SmCrS3 (Pnma)
functional: DFT-r2SCAN
CV at 50 K: 22.0 J/(mol K)
CV at 100 K: 60.5 J/(mol K)
CV at 200 K: 100.0 J/(mol K)
CV at 298 K: 112.5 J/(mol K)
CV at 600 K: 121.5 J/(mol K)
CV at 1000 K: 123.5 J/(mol K)

Ag2CdSiSe3S (Cm)
functional: r2SCAN+rVV10
CV at 50 K: 80.8 J/(mol K)
CV at 100 K: 131.2 J/(mol K)
CV at 200 K: 172.0 J/(mol K)
CV at 298 K: 184.8 J/(mol K)
CV at 600 K: 196.0 J/(mol K)
CV at 1000 K: 198.4 J/(mol K)

ScCrS3 (R-3)
functional: DFT-r2SCAN
CV at 50 K: 16.0 J/(mol K)
CV at 100 K: 55.0 J/(mol K)
CV at 200 K: 97.0 J/(mol K)
CV at 298 K: 111.0 J/(mol K)
CV at 600 K: 121.0 J/(mol K)
CV at 1000 K: 123.5 J/(mol K)

RbCrV2O7 (P2/c)
functional: r2SCAN+U
CV at 50 K: 32 J/(mol K)
CV at 100 K: 82 J/(mol K)
CV at 200 K: 158 J/(mol K)
CV at 298 K: 200 J/(mol K)
CV at 600 K: 250 J/(mol K)
CV at 1000 K: 264 J/(mol K)

YAM (YAM) (Y4Al2O9)
functional: DFT-r2SCAN
CV at 50 K: 38 J/(mol K)
CV at 100 K: 111 J/(mol K)
CV at 200 K: 222 J/(mol K)
CV at 298 K: 280 J/(mol K)
CV at 600 K: 344 J/(mol K)
CV at 1000 K: 362 J/(mol K)

eitelite Na2Mg(CO3)2
functional: DFT-r2SCAN
CV at 50 K: 28 J/(mol K)
CV at 100 K: 84 J/(mol K)
CV at 200 K: 145 J/(mol K)
CV at 298 K: 178 J/(mol K)
CV at 600 K: 230 J/(mol K)
CV at 1000 K: 254 J/(mol K)

ordered In1.75Ga0.25O3 (C2/c)
functional: DFT-r2SCAN
CV at 50 K: 14.0 J/(mol K)
CV at 100 K: 40.0 J/(mol K)
CV at 200 K: 79.0 J/(mol K)
CV at 298 K: 98.5 J/(mol K)
CV at 600 K: 117.0 J/(mol K)
CV at 1000 K: 122.0 J/(mol K)

CaCl2·2H2O (Pbcn)
functional: r2SCAN+rVV10
CV at 50 K: 41.4 J/(mol K)
CV at 100 K: 81.9 J/(mol K)
CV at 200 K: 126.9 J/(mol K)
CV at 298 K: 147.6 J/(mol K)
CV at 600 K: 172.8 J/(mol K)
CV at 1000 K: 187.2 J/(mol K)
measured: heat capacity = 172 J/(mol K) for CaCl2(H2O)2 (298 K)

oldhamite (calcium sulfide) (CaS)
functional: DFT-r2SCAN
CV at 50 K: 7.6 J/(mol K)
CV at 100 K: 26.2 J/(mol K)
CV at 200 K: 41.6 J/(mol K)
CV at 298 K: 46.0 J/(mol K)
CV at 600 K: 48.8 J/(mol K)
CV at 1000 K: 49.6 J/(mol K)
measured: heat capacity = 47.4 J/(mol K) (300 K)

Rb2AgCl3 (Pnma)
functional: r2SCAN+rVV10
CV at 50 K: 78.6 J/(mol K)
CV at 100 K: 120.6 J/(mol K)
CV at 200 K: 141.0 J/(mol K)
CV at 298 K: 145.8 J/(mol K)
CV at 600 K: 148.8 J/(mol K)
CV at 1000 K: 149.4 J/(mol K)

ordered BeSnAs0.5P1.5 (C2)
functional: DFT-r2SCAN
CV at 50 K: 17.2 J/(mol K)
CV at 100 K: 39.6 J/(mol K)
CV at 200 K: 69.2 J/(mol K)
CV at 298 K: 82.8 J/(mol K)
CV at 600 K: 94.8 J/(mol K)
CV at 1000 K: 98.0 J/(mol K)

Ag3SbS4 (I-42m)
functional: DFT-r2SCAN
CV at 50 K: 82.4 J/(mol K)
CV at 100 K: 130.4 J/(mol K)
CV at 200 K: 173.6 J/(mol K)
CV at 298 K: 186.4 J/(mol K)
CV at 600 K: 196.0 J/(mol K)
CV at 1000 K: 198.4 J/(mol K)

AgBiO2 (P2_1/m)
functional: r2SCAN+rVV10
CV at 50 K: 30.8 J/(mol K)
CV at 100 K: 51.6 J/(mol K)
CV at 200 K: 74.8 J/(mol K)
CV at 298 K: 85.6 J/(mol K)
CV at 600 K: 95.6 J/(mol K)
CV at 1000 K: 98.4 J/(mol K)

C6H8MnO4S2 (P2_12_12)
functional: r2SCAN+rVV10
CV at 50 K: 48 J/(mol K)
CV at 100 K: 105 J/(mol K)
CV at 200 K: 176 J/(mol K)
CV at 298 K: 231 J/(mol K)
CV at 600 K: 349 J/(mol K)
CV at 1000 K: 424 J/(mol K)

Na3Ca2WO6 (C2/m)
functional: r2SCAN+U
CV at 50 K: 30 J/(mol K)
CV at 100 K: 100 J/(mol K)
CV at 200 K: 199 J/(mol K)
CV at 298 K: 244 J/(mol K)
CV at 600 K: 283 J/(mol K)
CV at 1000 K: 293 J/(mol K)

C3H5AgOS2 (P2_1/c)
functional: r2SCAN+rVV10
CV at 50 K: 42 J/(mol K)
CV at 100 K: 79 J/(mol K)
CV at 200 K: 118 J/(mol K)
CV at 298 K: 143 J/(mol K)
CV at 600 K: 202 J/(mol K)
CV at 1000 K: 241 J/(mol K)